ScSnF7 in P21/c by r2SCAN meta-GGA => vibrational entropy at 50 K 13.5 J/(mol K), vibrational entropy at 100 K 53.1 J/(mol K), vibrational entropy at 200 K 136.8 J/(mol K), vibrational entropy at 298 K 205.2 J/(mol K), vibrational entropy at 600 K 345.6 J/(mol K), vibrational entropy at 1000 K 456.3 J/(mol K)
Na4Np3VS8 in R-3m by r2SCAN meta-GGA => ΔE_hull 20 meV atom⁻¹, crystal binding energy relative to isolated atoms 4.62 eV per atom, density of states at the Fermi level 0.17 per eV per atom, γ_band 6.6 mJ/(mol K²), ρ_calc 5.13 g/cm3, DFT+SOC formation energy -1.742 eV per atom
Cu2FeSnS4 (copper iron tin sulphide) in P-42m by r2SCAN meta-GGA => ΔE_hull 19 meV atom⁻¹, crystal binding energy relative to isolated atoms 3.92 eV per atom, density of states at the Fermi level 0.013 per eV per atom, γ_band 0.24 mJ/(mol K²), ρ_calc 4.54 g/cm3, DFT+SOC formation energy -0.476 eV per atom; vs experimental value: Cu2FeSnS4 (I-42m): formation enthalpy -417.3 kJ/mol (298.15 K, calorimetry of reaction from binary sulfides); Cu2FeSnS4 (stannite, I-42m): density 4.4 g/cm³ (average for mineral)
Ca3P3N7 in P2/c by r2SCAN meta-GGA => vibrational entropy at 50 K 13 J/(mol K), vibrational entropy at 100 K 51 J/(mol K), vibrational entropy at 200 K 134 J/(mol K), vibrational entropy at 298 K 208 J/(mol K), vibrational entropy at 600 K 381 J/(mol K), vibrational entropy at 1000 K 530 J/(mol K)
Fe7Zn in I4/mmm by r2SCAN meta-GGA => ΔE_hull 18 meV atom⁻¹, crystal binding energy relative to isolated atoms 4.25 eV per atom, density of states at the Fermi level 0.64 per eV per atom, γ_band 12.00 mJ/(mol K²), ρ_calc 7.97 g/cm3
L12 Pt3In in Pm-3m by r2SCAN meta-GGA => superconducting gap parameter Δ 0.046 meV, London magnetic penetration depth 47 nm, superconducting coherence length 1400 nm, Sommerfeld constant γ including the electron-phonon factor (1 + λ) 11 mJ/(K² mol of formula units), N(E_F) for both spins 0.81 per eV per atom, plasma energy ħω_p 5.0 eV; vs experimental value: Sommerfeld coefficient 8.28 mJ/(mol K²) (Cu3Au type)
CaHgO2 in R-3m by r2SCAN, quasi-harmonic to first order, at constant pressure, with the electrons' part, if any => r2SCAN isobaric heat capacity at 300 K 84.0 J/(mol K)
EuMg2Si2 in I4/mmm by r2SCAN meta-GGA => ΔE_hull 6 meV atom⁻¹, crystal binding energy relative to isolated atoms 3.40 eV per atom, density of states at the Fermi level 0.41 per eV per atom, γ_band 4.85 mJ/(mol K²), ρ_calc 3.97 g/cm3